Crystal & Space group & System & expt. & Functional & Remark & Result \\
\hline
rock-salt NaBr & Fm3̄m, #225 & - & C44 9.7 GPa (rock-salt, single crystal, 293 K) & PBE0 & - & second-order elastic constant C33 41.4 GPa; second-order elastic constant C44 10.2 GPa; second-order elastic constant C66 10.2 GPa \\
tetragonal YCu₂Sb₂O₄S₂ & I4/mmm, #139 & - & - & r²SCAN+rVV10 & - & unscreened intraband plasma energy 1.83 eV; lowest bare plasma energy over all polarisations 0.51 eV; first (lowest) plasmon energy 1.04 eV; transparency window width above the plasmon energy 0.78 eV; fraction of incident sunlight absorbed by an opaque specimen 72 %; visible light transmittance of a 10 nm film 62 % \\
pyrochlore Er₂Ti₂O₇ & - & - & - & r2SCAN & - & C11 379 GPa; C12 127 GPa; C44 107 GPa \\
Ba2YbAmO6 & C2/m & - & - & r2SCAN & One compound that might be among its lowest competing phases, Yb15AmO24 (structure by analogy, space group C2, with 40 atoms in its primitive cell), went uncalculated, so the energy above the hull may be too low & E_hull 0.0 meV per atom \\
tetragonal HgMnGa₄S₈ & P4̄, #81 & - & - & r2SCAN & - & highest spin moment in any atom-centred sphere 4.24 μB \\
B20 FeGe & P2₁3, #198 & - & ordered moment 1 μB (cubic B20, for Fe, quoted from earlier work) & LAK & - & spin moment of iron 2.82 μB \\
trigonal In₃Ga₅Se₅S₃ & P3m1, #156 & at 0.5 GPa & - & rev-vdW-DF2 & - & me* 0.10 m_0 \\
ilmenite CoTiO₃ & - & - & formation enthalpy -1207.5 kJ/mol (trigonal, 298 K) & BEEF-vdW & - & formation energy per atom -2.12 eV per atom \\
monoclinic KRbMg₃GeP₄ & P2, #3 & +1.2% uniaxial deformation along [001] & - & HSE06 & - & frequency of the lowest Γ-point optical mode (negative values denote imaginary frequencies) 46.11 cm^-1 \\
tetragonal ZrOSe & P4/nmm, #129 & - & - & vdW-DF-cx & - & calculated band gap 1.00 eV \\
trigonal FeCo₂ & P3̄m1, #164 & - & - & r2SCAN & - & crystallographic density Dx 8.56 g cm⁻³; decomposition energy (negative if stable) 44 meV per atom; E_coh 4.81 eV per atom; N(EF) 0.67 per eV per atom \\
cubic Ni₃Sn & Fm3̄m, #225 & at 4 GPa & - & r2SCAN & - & DOS within ~0.2 eV of EF 0.654 states/eV per atom; average band velocity magnitude at EF 4.978 10⁵ m/s \\
TiMnPt2 & I4/mmm & double counting: fixed, bands: r2scan, kelvin: 600 & - & r²SCAN+DMFT at 600 K with a fixed double counting, paramagnetic & - & gap in the paramagnetic DMFT spectral function 0.0 eV; maximum persistent local moment μ_loc (one Cartesian component, paramagnetic DMFT) 3.34 μB; largest equal-time local moment ⟨m_z²⟩^(1/2) from dynamical mean-field theory (DMFT) 3.54 μB \\
orthorhombic Ca₂Sn & - & missing tin atom & - & r²SCAN with HSE06 band edges & further charges may be stable & E(0/+1) - E_VBM 0.32 eV; E_CBM - E(0/+1) 0.08 eV \\
tetragonal LaVO₄ & P4/nbm, #125 & at a temperature of 300 K & - & r2SCAN & - & median mean free path of heat carriers 19 nm; median group velocity of heat-carrying phonons 2.9 km s⁻¹; median lifetime of heat-carrying phonons 5.9 ps \\
triclinic C₆HCl₄NO₂ & P1̄, #2 & - & - & r²SCAN+rVV10 & - & E_hull 383 meV per atom; E_coh 4.69 eV per atom; crystallographic density Dx 1.98 g cm⁻³ \\